Computed values

C2H12F6N2O6P2U2 (P-1) | r2SCAN+rVV10 | mean Bader atomic volume of nitrogen: 11.7 Å3 | mean Bader atomic volume of hydrogen: 4.7 Å3 | mean Bader atomic volume of uranium: 15.9 Å3 | mean Bader atomic volume of carbon: 7.6 Å3 | mean Bader atomic volume of phosphorus: 3.7 Å3 | mean Bader atomic volume of oxygen: 15.8 Å3
Ca3Sc2O6 (I4/mmm), lattice parameters set to Ca3Al2O6 values | HSE06+BSE | E_B of the lowest-lying direct exciton: 0.689 eV | BSE refractive index at 589 nm: 2.010
CaS2C2O6F6 (R-3) | r2SCAN+D3(BJ) | conduction-band effective mass: 0.90 m0
LaO (Fddd) | r2SCAN+rVV10 (remark: metallic, and in good metals electrons carry most of the heat) | B/G: 2.10 | speed of longitudinal sound waves: 4.34 km s⁻¹ | sound velocity v_T (shear mode): 2.34 km s⁻¹ | average elastic wave velocity v_m: 2.62 km s⁻¹ | characteristic Debye temperature Θ: 266 K | minimum lattice thermal conductivity κ_min: 0.59 W m-1 K-1; vs experiment: LaO (Fm-3m): Debye temperature = 305 K (polycrystal, calorimetric, normal-state heat capacity)
FeCo2 (P2/m) | r²SCAN | Fe 3d projected DOS at the Fermi level (states/eV per Fe atom): 0.42 | Co 3d projected DOS at the Fermi level (states/eV per Co atom): 0.70
Ca2GaAl (P4/mmm) | r²SCAN | interband part of Im ε(ω) at a photon energy of 3 eV: 9.3 | interband part of Im ε(ω) at a photon energy of 5 eV: 4.0
La(SeO3)F (P-1) | r²SCAN | distance to the convex hull: 57 meV per atom | crystal binding energy relative to isolated atoms: 5.18 eV/atom | ρ: 4.10 g cm⁻³
Ge(TeO3)2 (P21/c) | r²SCAN | enthalpy of formation: -1.34 eV/atom
BaMg2Ti2O7 (Imm2), electrons in the conduction band | HSE06 + spin-orbit coupling | thermopower at 600 K for a doping level of 1e+18 cm⁻³: -730 μV/K | thermopower at 600 K for a doping level of 1e+19 cm⁻³: -532 μV/K | thermopower at 600 K for a doping level of 1e+20 cm⁻³: -335 μV/K | thermopower at 600 K for a doping level of 1e+21 cm⁻³: -146 μV/K
hexagonal Pd2Si(0001)/rhombohedral MoS2(0001) | r2SCAN+rVV10 (remark: this method failed a lab check: work of separation) | interface separation energy: 1.15 J/m²
Ba5O(PO4)3 (P63/m) | r²SCAN | shear modulus μ: 28.8 GPa | Young modulus: 75.7 GPa | Poisson's ratio (μ): 0.32 | ρ: 4.65 g cm⁻³ | bulk modulus −V(∂P/∂V): 68.5 GPa | universal anisotropy index A^U: 0.04
MoMnGe (I4/mmm) | r²SCAN | number of electrons in occupied 4d states per Mo atom: 5.5 | barycentre of the filled part of the Mo 4d band referenced to the Fermi energy: -2.52 eV | number of electrons in occupied 3d states per Mn atom: 5.7 | barycentre of the filled part of the Mn 3d band referenced to the Fermi energy: -2.88 eV | number of electrons in occupied 4s states per Ge atom: 1.3 | barycentre of the filled part of the Ge 4s band referenced to the Fermi energy: -9.92 eV
Ni3ZrS3 (R-3) | r²SCAN | elastic stiffness constant C11: 212 GPa | elastic stiffness constant C12: 89.8 GPa | elastic stiffness constant C13: 79.9 GPa | elastic stiffness constant C33: 223 GPa | elastic stiffness constant C44: 64.8 GPa | elastic stiffness constant C14: 1.3 GPa
Na2SeO4 (Fddd) | HSE | calculated direct band gap: 5.72 eV | calculated electronic band gap E_g with SOC included: 5.65 eV
KFeZrSe3 (P21/m) | r2SCAN+rVV10 | Bader partial charge averaged over K sites: 0.82 e | Bader partial charge averaged over Fe sites: 0.58 e | Bader partial charge averaged over Zr sites: 1.91 e | Bader partial charge averaged over Se sites: -1.10 e
(O2)SnF5 (C2) | r2SCAN+rVV10 | Bader partial charge averaged over Sn sites: 2.84 e | Bader partial charge averaged over O sites: 0.30 e | Bader partial charge averaged over F sites: -0.69 e
RbPt(SO4)2 (P-1) | r²SCAN | electron DOS mass m_de: 12 m0 | effective DOS N_c (T = 300 K): 1.1e+21 cm^-3 | energy of the next same-spin conduction band above the lowest conduction band: 2.86 eV | m_h: 5.0 m0 | density of states effective mass of holes: 6.5 m0 | effective DOS N_v (T = 300 K): 4.1e+20 cm^-3
CeNbN3 (P21/m) | r²SCAN | r2SCAN-calculated gap in the absence of spin-orbit effects: 1.27 eV
LaTiO2N (I212121) | r2SCAN + spin-orbit coupling | intrinsic a-axis thermopower at 900 K: -271 μV/K | intrinsic b-axis thermopower at 900 K: 125 μV/K | Seebeck coefficient along c at zero doping and T = 900 K: -1128 μV/K
LaNi2O3(NO2) (I-42m) | r2SCAN+U | largest atomic magnetic moment: 1.63 μB | net magnetization: 0.00 T | lowest energy among non-FM spin configurations, referenced to FM: -61 meV per magnetic atom
RhAg2CuAl4 (P3m1) | HSE | calculated bandgap: 0.00 eV
YRh2GaGe (I4mm) | r²SCAN | V/N: 17.5 Å³/atom
YMg3Si4 (Amm2) | r²SCAN | second-highest principal plasma energy divided by the highest: 0.85 | fraction of incident solar radiation absorbed by a flat surface: 44 % | visible light transmittance of a film 10 nm thick: 22 % | LSPR quality factor −ε′/ε″ (λ = 300 nm): 0.47 | reflectance R at λ = 300 nm: 58 % | polarization-dependent reflectance difference (300 nm): 12 points
TaIr5Al4 (P4/mmm) | r²SCAN | abs. cross section per particle volume (small sphere in water, 400–700 nm): 14 μm²/μm³ | abs. cross section per particle volume (small sphere in water, 700–1350 nm): 7.2 μm²/μm³
plumboselite (Pb3O2(SeO3)) | r2SCAN+rVV10 | enthalpy of formation: -1.23 eV/atom
triclinic CaGe2O5, -2% (100) biaxial strain | rigid-ion Morse (force field) | lowest zone-centre optic mode frequency (negative when imaginary): 77.04 cm⁻¹
K6AsBi (P-6m2) | r²SCAN | enthalpy of formation: -0.48 eV/atom
SnS (P4/nmm) | r2SCAN+rVV10 shifted to the HSE06 gap | ordinary refractive index at 589 nm: 5.01 | refractive index along the c axis at 589 nm: 3.60; vs experiment: SnS (orthorhombic): refractive index = 3.6 (single crystal, infrared, extrapolated to zero wavelength, excluding lattice and free-carrier parts, infrared reflection)
CaMgAl (Pmmn) | r²SCAN | Bader partial charge averaged over Ca sites: 1.32 e | Bader partial charge averaged over Mg sites: 1.29 e | Bader partial charge averaged over Al sites: -2.61 e
paralaurionite (Pb(OH)Cl) | r2SCAN+rVV10 with HSE06 band edges | p-type pinning energy E_pin(p) − E_VBM: 0.79 eV
Y3ScBi4O12 (Pm) | HSE06+BSE | BSE refractive index at 589 nm: 2.455
C15H12O4 (P21) | r2SCAN+rVV10 | distance to the convex hull: 253 meV per atom | crystal binding energy relative to isolated atoms: 5.20 eV/atom | ρ: 1.50 g cm⁻³